Simulation summary

compound	symmetry	system	theory	remark	result	lab value
In₄PdBa	Cmcm	-	r2SCAN	-	absorption of a small sphere in water (400 to 700 nm) 20 μm²/μm³; absorption of a small sphere in water (700 to 1350 nm) 3.4 μm²/μm³	-
zircon lutetium vanadate(1 0 0) surface	-	O-terminated, with LuVO₂ beneath, from the bulk band edges	r2SCAN	-	surface electron affinity 4.8 eV	-
RhLi₄H₄	I4/m	-	r2SCAN	-	bulk modulus 42 GPa	-
Zn₄CdSeTe₄	R3m	biaxial ε∥ = -2.4%, (101̄0) plane	PBEsol	-	lowest optical phonon at the zone centre (negative if imaginary) 22.49 cm⁻¹	-
VRe2O9	Cmc21	-	r²SCAN+U+rVV10	-	gap slope with pressure -51.0 meV/GPa; calculated gap slope with log volume 1.75 eV; calculated least direct gap slope with log volume 1.75 eV; log moment slope with log volume 0.16; hydrostatic bulk modulus 34.4 GPa	-
face-centered cubic platinum	-	-	vdW-DF3-opt1	-	volume 15 Å³ per atom	volume 15.09 Å³/atom (diffraction)
PtRuNb	Cmcm	-	r2SCAN	-	electrons per atom (filled shells, Nb 4d) 4.1; band centre from the Fermi level (filled shells, Nb 4d) -2.82 eV; electrons per atom (filled shells, Ru 4d) 7.2; band centre from the Fermi level (filled shells, Ru 4d) -2.56 eV; electrons per atom (filled shells, Pt 5d) 8.8; band centre from the Fermi level (filled shells, Pt 5d) -3.93 eV	-
TlInB2O6	R-3	-1% biaxial strain in the (11-20) plane	r2SCAN	-	calculated smallest direct gap 2.830 eV	-
Sn₈Ba₃Li₄	C2/m	-	r²SCAN+SOC	The undoped crystal's own electrons and holes change the coefficient by 10 μV/K or more up to 10²⁰ per cm³ at 300 K, up to 10²¹ at 600 K and up to 10²¹ at 900 K, and the second set's often at heavier doping and lower temperature too. Those values, of which some even have their sign reversed, hang on the overlap, and on giving electrons and holes the same relaxation time. r2SCAN can close a real gap. HSE06 gives these bands no gap	undoped Seebeck coefficient with scattering by density of states (300 K) -10 μV/K; undoped Seebeck coefficient with scattering by density of states (600 K) -18 μV/K; undoped Seebeck coefficient with scattering by density of states (900 K) -23 μV/K	-
rhombohedral erbium oxide fluoride	-	-	r2SCAN	-	electron density of states mass 5.3 m_e; effective density of conduction states at 300 K 3.1e+20 per cm³; distance to the next conduction band 1.68 eV; hole mass 2.8 m_e; hole density of states mass 8.7 m_e; effective density of valence states at 300 K 6.4e+20 per cm³	-
V₃Mn₂O₈	P6₃	-	r²SCAN+U	-	magnetic moment 1.0 μB per atom	-
Mo2FeCo3	P63/mmc	-	r2SCAN	-	electrons per atom (filled shells, Mo 4d) 5.4; band centre from the Fermi level (filled shells, Mo 4d) -2.46 eV; electrons per atom (filled shells, Fe 3d) 6.7; band centre from the Fermi level (filled shells, Fe 3d) -2.99 eV; electrons per atom (filled shells, Co 3d) 7.7; band centre from the Fermi level (filled shells, Co 3d) -2.78 eV	-
In₅Ni₂Zr₄	P2/m	-	r2SCAN	-	reflectance (450 nm) 50 %; reflectance (550 nm) 52 %; reflectance (633 nm) 53 %; reflectance (650 nm) 54 %	-
Sn₃GaZr₅	P6₃/mcm	-	r2SCAN	-	rms displacement along one axis at 298 K (Zr) 0.072 Å; rms displacement along one axis at 298 K (Ga) 0.077 Å; rms displacement along one axis at 298 K (Sn) 0.074 Å	-
Mg₆Sb₅	R3̄c	-	r²SCAN+rVV10	-	field gradient Vzz (Mg) -0.95 ×10²¹ V/m²; field gradient's asymmetry (Mg) 0.54; quadrupole coupling size (Mg) 4.58 MHz; highest NQR line (Mg) 1.31 MHz	-
CoFeSi	F4̄3m	-	r2SCAN	-	bulk modulus 184 GPa	-
NaCl·H₂O	Pmma	-	HSE06	-	calculated band gap 6.6 eV	-
Zn₈TeSe₇	F4̄3m	-	r2SCAN	-	largest longitudinal e 0.03 C/m²; largest longitudinal d 0.3 pC/N; largest shear d 0.6 pC/N; size of hydrostatic d 0.0 pC/N; largest longitudinal g 4.0 mV m/N; largest thickness coupling k2 0.0 %	-
monoclinic zirconium(IV) oxide	-	complex of substitutional Ti on the Zr site and interstitial F	r2SCAN	Ti_Zr–F_i can rearrange into a lower defect	transition level above valence band (-1/-2) 3.48 eV	-
Cd₂AsI	I4̄2d	-	optB88-vdW	-	volume 35 Å³ per atom	-
BiLi₂CsBr₆	R3̄	-	r²SCAN+D3(BJ)	-	formation energy -1.6 eV per atom	-
Al₂GaPAs₂	I4̄m2	-1% [001] uniaxial strain	PBEsol	-	lowest optical phonon at the zone centre (negative if imaginary) 79.75 cm⁻¹; mean lattice thermal conductivity at 300 K 28.38 W/(m K); lattice thermal conductivity across the c axis at 300 K 31.74 W/(m K); mean lattice thermal conductivity at 300 K with a single isotope of each element 28.77 W/(m K)	-
K2Si4O9	P63/m	-	r2SCAN	-	electron Frohlich coupling 2.45; electron polaron binding 176 meV; electron polaron mass 0.76 m_e; hole Frohlich coupling 6.13; mean longitudinal polar phonon 69 meV	-
Cd₄MgS₃Te₂(1 0 0) surface	I4̄m2	8.6-Å-thick slab	PBEsol	-	surface electron affinity 4.1 eV	-
Ga₄Zn₂Ir₄OsRuGe₄	Pnn2	-	r2SCAN	-	density 12.15 g/cm³; energy above competing phases 40 meV/atom; cohesive energy 4.87 eV/atom	-
Ca4TiN4	P-1	-	HSE06	-	electronic permittivity 5.26; refractive index 2.29; birefringence 0.066; reflectance below the gap 0.154; electronic polarisability 19.8 Å³ per formula unit	-
RhCr₈	I4/mmm	neutral Cr-site vacancy (8-fold site), cell size N_atoms = 27	PBEsol	-	density of states within about 0.4 eV of the Fermi level 1.026 states/eV per atom	-
V₂ScCs₃O₈	P3̄m1	-	r2SCAN	-	electron density of states mass 2.4 m_e; effective density of conduction states at 300 K 9.3e+19 per cm³; distance to the next conduction band 0.00 eV; hole mass 4.6 m_e; hole density of states mass 14 m_e; effective density of valence states at 300 K 1.3e+21 per cm³	-
film of brownmillerite Ba₂In₂O₅(100) on L-Mg₂NF(001)	-	-	r²SCAN+rVV10	-	shortest distance across 2.00 Å	-
PtTaS₅	Cmcm	holes in the valence band	HSE06+SOC	-	highest power factor over relaxation time (900 K) 1.3 ×10¹⁰ W/(m K² s)	-
Rb₃PO₃S	R3c	-	r²SCAN shifted to the HSE06 gap	-	refractive index at long wavelengths 1.65; electronic permittivity 2.72; refractive index at 589 nm 1.67; birefringence at long wavelengths 0.055; birefringence at 589 nm 0.061; Abbe number 39	-
Al₂MgGeN₄	I4̄2m	calculated at 600 K	r2SCAN	-	median free path (heat carriers) 68 nm; median speed (heat carriers) 5.4 km/s; median lifetime (heat carriers) 12 ps	-